Calculated properties

formula & space group & system & method & remark & result & expt. \\
\hline
monoclinic GdPaRh2 & P2_1/m, #11 & gadolinium-155 Mössbauer spectra & r2SCAN & - & isomer shift δ at the Gd site referred to a source embedded in SmPd3 0.15 mm/s; Gd quadrupole coupling constant 1.26 mm/s; V_zz at the Gd nucleus 2.86 ×10²¹ V/m²; quadrupole asymmetry parameter for gadolinium 0.98 & - \\
Na3PaPu3Te8 & R-3m & - & r²SCAN+rVV10 & - & mean Bader atomic volume of sodium 10.1 Å^3; mean Bader atomic volume of protactinium 23.3 Å^3; mean Bader atomic volume of plutonium 23.3 Å^3; mean Bader atomic volume of tellurium 48.6 Å^3 & - \\
trigonal Ba2SrTe3 & P-3m1, #164 & at a temperature of 600 K & r²SCAN+rVV10 & - & κ_lat (a axis) 2.9 W/m-K; lattice thermal conductivity κ_l in the b direction 2.9 W/m-K; κ_L along c 3.0 W/m-K & - \\
monoclinic ordered CsAgCdTe1.5Se0.5 & C2, #5 & - & PET-OMAD-S (machine-learned potential) & - & lowest zone-center optical phonon frequency (negative if imaginary) 31.43 1/cm & - \\
monoclinic VIrSe4 & C2/m, #12 & - & HSE06 & - & magnetization M 0.15 μB/atom & - \\
orthorhombic UH2Te & Pmmn, #59 & - & r2SCAN & - & spacing between the uppermost valence band and the next one of like spin 0.12 eV & - \\
rhombohedral ordered Mg0.2Hg0.4Zn0.4Te & R3m, #160 & - & r²SCAN+SOC & - & average electron effective mass 0.05 m0 & - \\
monoclinic BaBSe3 & P2_1/c, #14 & - & r²SCAN+rVV10 & - & band-gap shift per unit pressure -16.3 meV/GPa; calculated band gap volume deformation potential 0.46 eV; calculated logarithmic volume derivative of the minimum direct bandgap 0.81 eV; bulk modulus of elasticity 28.4 GPa & - \\
GdFeO3-type BaZrS3 & - & - & r²SCAN+rVV10 and r²SCAN & - & strongest IR peak position 115 1/cm; maximum IR mode intensity 811 km/mol; ΣI_IR 6171 km/mol; highest LO frequency of the IR-active modes 400 1/cm & - \\
monoclinic K6Si2O7 & P2_1/c, #14 & Cl_O defect, 4e site, x = 0.43, y = 0.66, z = 0.63, in the growth limit that most favours the defect & r²SCAN with HSE06 band edges & - & formation energy in the 0 charge state with the Fermi level at the valence band maximum 2.98 eV; formation energy in the -1 charge state with the Fermi level at the valence band maximum 7.37 eV & - \\
orthorhombic CaIrGaSn & Amm2, #38 & - & r2SCAN & metallic, and in good metals electrons carry most of the heat & ratio of bulk to shear moduli (K/G) 1.93; compressional wave velocity 3.89 km/s; v_t 2.16 km/s; Debye velocity 2.40 km/s; Debye temperature T_D 260 K; κ_min 0.60 W/m-K & - \\
tetragonal Mn18Al27Si8 & P4mm, #99 & nonmagnetic calculation & r2SCAN & - & enthalpy of formation -0.12 eV atom⁻¹ & - \\
Pm-3m KMgH3 (110)/Cmcm Sr2Ta2O7 (010) heterostructure & - & - & r²SCAN+rVV10 with HSE06 band edges & - & valence band discontinuity ΔE_v (positive if higher in KMgH3) 2.14 eV; conduction band discontinuity ΔE_c (positive if higher in KMgH3) 1.40 eV & - \\
AgTeS & P1 & - & r²SCAN+rVV10 & - & elastic constant C11 53.2 GPa; elastic constant C12 45.4 GPa; elastic constant C13 35.9 GPa; elastic constant C22 62.2 GPa; elastic constant C23 31.3 GPa; elastic constant C33 51.2 GPa & - \\
forsterite (Mg2SiO4) & - & P_Si defect, at the defect's most favorable μ limit & r²SCAN with HSE06 band edges & - & defect formation energy E^f for a mid-gap Fermi level -0.41 eV & - \\
triclinic Dy7C2OI12 & P-1, #2 & - & r²SCAN+rVV10 & - & first-neighbor distance r(C–C) 1.43 Å; Dy–O nearest-neighbor distance 2.18 Å; Dy–C nearest-neighbor distance 2.19 Å; Dy–I nearest-neighbor distance 2.94 Å & - \\
monoclinic V5Al2 & C2/m, #12 & - & r2SCAN & - & elastic constant C46 5.0 GPa & - \\
Cu2GaAlS4 & I-4 & - & MS-B86bl & - & calculated direct band gap 1.476 eV & - \\
tetragonal ordered Ta4Al0.5Ga0.5Ge & P422, #89 & - & AM05 & - & density of states N(E) averaged over approximately E_F ± 0.4 eV 0.593 states/eV per atom & - \\
rhombohedral Tl3SbF6 & R3, #146 & - & r²SCAN+rVV10 & - & mean atomic volume 19.3 Å³/atom & - \\
tetragonal Cs4RbCuO2Te & P4/mmm, #123 & [110], [001] shear strain component = +2.25% & HSE06 & - & lowest zone-center optical phonon frequency (negative if imaginary) 29.80 1/cm & - \\
monoclinic K3HgF6 & P2_1/c, #14 & - & HSE06 & - & max abs(m) in Hg atomic spheres 0.37 μ_B; max abs(m) in F atomic spheres 0.17 μ_B & - \\
B2 HfIr (110) & Pm-3m, #221 & - & PBEsol & - & surface energy σ 1.59 J m⁻² & - \\
monoclinic SrMgGe2O6 & C2/c, #15 & - & r2SCAN & - & RMS atomic displacement (Sr, a axis, 298 K) 0.095 Å; Sr rms displacement from equilibrium along b, ⟨u_b²⟩^(1/2), at 298 K 0.072 Å; 298 K rms displacement ⟨u_c²⟩^(1/2) of strontium atoms 0.081 Å; RMS atomic displacement (Mg, a axis, 298 K) 0.080 Å; Mg rms displacement from equilibrium along b, ⟨u_b²⟩^(1/2), at 298 K 0.078 Å; 298 K rms displacement ⟨u_c²⟩^(1/2) of magnesium atoms 0.072 Å & - \\
orthorhombic Ca4Bi6O13 & Amm2, #38 & - & HSE06 & - & calculated bandgap energy 2.90 eV & band gap = 2.82 eV (powder, diffuse reflectance) \\
Cs2NaTiF6 & C2/m & - & r²SCAN+U shifted to the HSE06 gap & - & direct absorption edge (α = 1 μm⁻¹) 7.85 eV; calculated blueshift of the absorption onset from the bandgap 4.61 eV; direct absorption edge (α = 10 μm⁻¹) 8.12 eV; absorption coefficient at 589 nm from direct transitions 0.00 per μm; ideal solar cell efficiency η (thickness L = 0.5 μm, direct absorption) 0.2 % & - \\
HfV2MoO10 & Pc & - & G₀W₀@r²SCAN & - & calculated difference between the direct and fundamental G0W0 band gaps without excitonic effects 0.12 eV & - \\
Sc3Co & Pnma & - & r2SCAN & - & number of electrons in occupied 3d states per Sc atom 1.9; Sc 3d-band center vs. E_F (occupied states) -1.33 eV; number of electrons in occupied 3d states per Co atom 8.0; Co 3d-band center vs. E_F (occupied states) -1.80 eV & - \\
rhombohedral MgAu4CuAl2 (10-10) & R-3m, #166 & d_slab = 3.9 Å & PBEsol & - & surface energy σ 1.18 J m⁻² & - \\
La2AlI2 & P-3m1 & (0001) surface & r2SCAN & - & work function φ 4.37 eV & - \\
monoclinic Cs3CuF6 & C2/m, #12 & - & r2SCAN & - & electron density-of-states effective mass 41 m0; effective density of states for electrons at T = 300 K 6.5e+21 per cm³; energy separation to the next conduction band of the same spin 0.00 eV; density of states effective mass of holes 29 m0; N_v at 300 K 3.9e+21 per cm³; spacing between the uppermost valence band and the next one of like spin 0.00 eV & - \\
Ca2MnTiO6 & P21/c & - & HSE06 & - & calculated smallest direct band-gap energy E_g,dir 3.20 eV & - \\